First-principles data

| crystal | space group | system | theory | remark | result | measured |
|---|---|---|---|---|---|---|
| zinc-blende GaSb | F-43m | -1.2% biaxial strain in the (001) plane | AM05 | doubtful: the gap is so narrow that the bands may be crossed or inverted | calculated direct gap E_g,dir 0.090 eV | unstrained GaSb (F-43m): band gap 0.67 eV |
| RbMnWBr6 | Pmma, No. 51 | - | r²SCAN+U+rVV10 | - | calculated density 4.37 g/cm³; energy relative to competing phases 50 meV/atom | - |
| CsCl-type BaSe | - | - | r²SCAN+rVV10 | - | net magnetic moment μ 0.00 μB per atom | - |
| CsCl-type MgPd | Pm-3m | +1% biaxial strain in the (001) plane | DFT (LDA) | - | D(E) averaged from about 0.2 eV below to about 0.2 eV above E_F 0.372 states/eV per atom | - |
| Mn2Ni2Ga | R-3m, No. 166 | - | DFT (r2SCAN) | - | net magnetic moment μ 0.00 μB per atom | - |
| ThVN3 | R3c, No. 161 | - | HSE06, on the structure from r²SCAN, of the electrons alone | - | refractive index from the HSE06 hybrid functional 3.463; optical birefringence from the HSE06 hybrid functional 0.569 | - |
| TiCl2 | Fm-3m | - | DFT (r2SCAN) | - | calculated density 3.203 g/cm³; mean NN distance 2.714 angstrom; length of lattice vector a 6.269 angstrom; average Cl-site bond length (10 nearest neighbors) 2.966 angstrom | TiCl2 (P-3m1): density 3.13 g/cm³ (298 K) |
| Li5Ni13O18 | C2/m, No. 12 | - | r²SCAN+U | the magnetic order is undecided | maximum local moment m_max 1.67 μ_B; magnetic polarization J 0.18 T; magnitude of the spin polarisation P at the Fermi energy 95 %; energy change from FM to the most stable non-FM ordering -46 meV per magnetic atom | - |
| L12 YAl3 | - | - | DFT (r2SCAN) | - | net magnetic moment μ 0.00 μB per atom | - |
| BaNi2Si2 | I4/mmm, No. 139 | - | r²SCAN+rVV10 | - | net magnetic moment μ 0.00 μB per atom | - |
| LuOCl | R-3m, No. 166 | - | an optimally tuned hybrid (PBE-based) | - | tuned amount of Fock exchange in the short range 44.1 %; WF spread Ω for the orbital used to tune the hybrid 1.45 Å² | - |
| NaB6 | Pm-3m, No. 221 | - | DFT (PBEsol) | - | thermal pressure coefficient at 300 K (PBEsol) 1.98 MPa/K | - |